Calculated properties

Task: estimate the r2SCAN result for HfCo in Immm.
Answer: formation energy per atom -0.3 eV/atom
Experiment gives HfCo (Pm-3m) a formation enthalpy of -95 kJ/mol (experimental value quoted from Guo and Kleppa).

Task: estimate the r2SCAN+SOC result for W$_{2}$Ta$_{2}$Si$_{7}$Ge in I4mm.
Answer: formation energy per atom -0.3 eV/atom

Task: estimate the r2SCAN result for NiPdAl$_{2}$ in P4/mmm.
Answer: formation energy per atom -0.8 eV/atom

Q: What does rVV10 give for Ga4Ge4Te3S in Pm?
A: The formation energy per atom is -0.3 eV/atom.

Task: estimate the HSE06 result for Mg$_{2}$Hg$_{2}$Zn$_{3}$Te$_{7}$ in R3m.
Answer: formation energy per atom -0.6 eV/atom

Q: What does SCAN give for Zn$_{2}$Ga$_{2}$O$_{5}$ in R3m (remark: doubtful: it includes the strain energy of another functional's geometry)?
A: The formation energy per atom is -1.9 eV/atom.

Task: estimate the r2SCAN result for TaNb14Ge in P4/mmm.
Answer: formation energy per atom -0.1 eV/atom

Q: What does r2SCAN give for Sr$_{4}$GaP in Cmmm?
A: The formation energy per atom is -0.6 eV/atom.

Q: What does HSE06 give for AgLaCu in P4/nmm?
A: The formation energy per atom is -0.1 eV/atom.

Task: estimate the r2SCAN result for ScFeCoB2 in I-4m2.
Answer: formation energy per atom -0.5 eV/atom

Task: estimate the r2SCAN+rVV10 result for IrAsBr$_{2}$ in P3m1.
Answer: formation energy per atom -0.4 eV/atom

Task: estimate the BEEF-vdW result for NbW$_{3}$CN$_{3}$ in P$\bar{6}$m2.
Answer: formation energy per atom -0.4 eV/atom

Task: estimate the r2SCAN result for Ag$_{5}$NpO$_{5}$ in C2/m.
Answer: formation energy per atom -1.1 eV/atom

Task: estimate the RPA@r2SCAN result for Mg$_{2}$PdNi in P4/mmm.
Answer: formation energy per atom -0.4 eV/atom

Q: What does BLYP give for β-iron monoboride in Pnma (remark: doubtful: it includes the strain energy of another functional's geometry)?
A: The formation energy per atom is -0.2 eV/atom.
When it is measured, the formation enthalpy is -71.1 kJ/mol (orthorhombic, 298.15 K).

Task: estimate the PBEsol+D3(BJ) result for CdHgZnTe3 in Cm (remark: doubtful: it includes the strain energy of another functional's geometry).
Answer: formation energy per atom -0.2 eV/atom

Task: estimate the r2SCAN result for MoIr$_{5}$ in Cmmm.
Answer: formation energy per atom -0.2 eV/atom

Q: What does RPA@r2SCAN give for RhPb$_{2}$ in I4/mcm (remark: doubtful: it includes the strain energy of another functional's geometry)?
A: The formation energy per atom is -0.1 eV/atom.

Task: estimate the r2SCAN result for HgSn$_{4}$S$_{2}$Te$_{3}$ in I4/mmm.
Answer: formation energy per atom -0.3 eV/atom

Q: What does r2SCAN give for MnPd$_{2}$Au in P4/mmm?
A: The formation energy per atom is -0.4 eV/atom.

Task: estimate the r2SCAN result for LiCaSb in Pnma.
Answer: formation energy per atom -1.1 eV/atom

Task: estimate the MACE-MPA-0 (machine-learned potential) result for BaCaCu$_{8}$P$_{4}$ in C2/m.
Answer: formation energy per atom -0.4 eV/atom

Q: What does MACE-MPA-0 (machine-learned potential) give for Fe$_{5}$Co$_{2}$Pt in R3m?
A: The formation energy per atom is 0.0 eV/atom.

Q: What does PBEsol give for Ru$_{2}$Rh$_{3}$Pt$_{2}$ in C2/m?
A: The formation energy per atom is 0.0 eV/atom.